DFT results

GaAlCl4 in No. 121 by r²SCAN+D4 -> V/N 28.2 Å³/atom
NaOH in I4/m by DFT (PBE) -> V/N 11.6 Å³/atom; vs observed: NaOH (P21/m): volume 10.98 Å³/atom (diffraction)
InOF in No. 70 by r²SCAN+rVV10 -> V/N 12.5 Å³/atom; vs observed: volume 12.48 Å³/atom (diffraction)
YNiAl4 in No. 63 by DFT (r2SCAN) -> V/N 17.0 Å³/atom
A15 V3Ir in No. 223 by DFT (PBE) -> V/N 13.7 Å³/atom; vs observed: volume 13.70 Å³/atom (diffraction)
moctezumite (PbUTe2O8) by r²SCAN+rVV10 -> V/N 15.4 Å³/atom; vs observed: volume 15.80 Å³/atom (diffraction)
CsMnBr3 in No. 194 by r²SCAN+U+rVV10 -> V/N 32.1 Å³/atom; vs observed: volume 32.76 Å³/atom (diffraction)
BaSiTeO6 in P312 by HSEsol -> V/N 13.6 Å³/atom
beta-AlCo by DFT (PBEsol) -> V/N 11.2 Å³/atom
stibivanite-2M (VSb2O5) by r²SCAN+U -> V/N 15.3 Å³/atom; vs observed: volume 14.76 Å³/atom (diffraction)
RhCd2 in P4/mmm by DFT (r2SCAN) -> V/N 20.7 Å³/atom
BaBe2V2O8 in No. 147 by r²SCAN+rVV10 -> V/N 12.7 Å³/atom
Mg3STe2 in No. 119 by DFT (PBEsol) -> V/N 29.3 Å³/atom
CrRuP4 in No. 10 by r²SCAN+rVV10 -> V/N 14.7 Å³/atom
Cd4S3Se in No. 215 by DFT (PBEsol) -> V/N 25.6 Å³/atom
RbAuBr3Cl in No. 5 by r²SCAN+rVV10 -> V/N 31.2 Å³/atom